Calculated properties

Fe2 La4 Sn5 [P-1] / r²SCAN / volume: 27.4 Å³ per atom
C6 Nb1 Ru1 W4 [P-6m2] / PBEsol / volume: 10.3 Å³ per atom
C1 Se1 [Pnma], at 0.5 GPa / rVV10 / volume: 24.2 Å³ per atom
F3 Hg1 In1 [Pm-3m] / LDA / volume: 17.5 Å³ per atom
Ca8Mo7O28(BO3) [P1] / r2SCAN+U / volume: 13.1 Å³ per atom
Nb3 Pt2 [I4/mmm] / r²SCAN / volume: 17.1 Å³ per atom
In16 S1 Se15 Te8 [Cm] / HSEsol / volume: 33.9 Å³ per atom
Co1 Ga3 Rh2 [P4/mmm] / r²SCAN / volume: 13.0 Å³ per atom
Nb2 Np1 O8 [C2/m] / r²SCAN / volume: 12.3 Å³ per atom
Mg5 Ru1 Zn6 [Cmmm] / r²SCAN / volume: 16.2 Å³ per atom
Cu1 Pt7 [Fm-3m], +1% uniaxial strain along [111] / PET-OMAD-S (machine-learned potential) / volume: 14.6 Å³ per atom; vs observed: unstrained Cu1 Pt7 (Fm-3m): volume 14.77 Å³/atom (diffraction)
L12 NbIr3 / r²SCAN / volume: 14.8 Å³ per atom; vs observed: volume 14.75 Å³/atom (diffraction)
Ag4 Cs1 K1 Rb2 S4 [C2/m], -1% biaxial strain in the (100) plane / HSE06 / volume: 27.4 Å³ per atom
Ca1 Mn2 P2 [P-3m1] / r²SCAN / volume: 19.4 Å³ per atom
Pt2 Te1 [Cmcm] / r2SCAN+D4 / volume: 20.9 Å³ per atom
H6 Mg1 Sr2 [P-3m1] / PET-OMAD-S (machine-learned potential) / volume: 11.6 Å³ per atom
Pt2 Ta1 [Immm] / MS-PBEl / volume: 15.5 Å³ per atom; vs observed: Pt2 Ta1 (Cmcm): volume 15.90 Å³/atom (diffraction)
K4 Pu3 S8 Sc1 [R-3m] / r2SCAN+rVV10 / volume: 25.7 Å³ per atom
Ca2 Ge3 O8 [C2/m] / HSE06 / volume: 11.6 Å³ per atom
LiCaAlF6 [P-31c] / r²SCAN / volume: 11.6 Å³ per atom; vs observed: volume 11.63 Å³/atom (diffraction)
Cl6 In2 Pb1 Sr1 [R3] / PBEsol / volume: 32.6 Å³ per atom
Ag1 Pd5 Y3 [P6_3/mcm] / r²SCAN / volume: 19.4 Å³ per atom
Fr2Na2IrO4 [C2/m] / r²SCAN / volume: 19.0 Å³ per atom
YTixV1−xO3 (x = 0.75) [Pnma], random-alloy phase / r2SCAN+U / volume: 11.6 Å³ per atom